Simulation summary

crystal & expt. & functional & strongest Raman line [cm-1] & strongest Raman line percent of area & strongest Raman line efficiency [×10⁻⁹ per cm per sr] & total Raman efficiency [×10⁻⁹ per cm per sr] & mean electronic permittivity \\
\hline
orthorhombic perovskite CaTiO$_{3}$ & electronic permittivity = 5.7 (single crystal, infrared reflectivity fit) & r2SCAN meta-GGA & 253 & 17 & 89 & 530 & 5.64 \\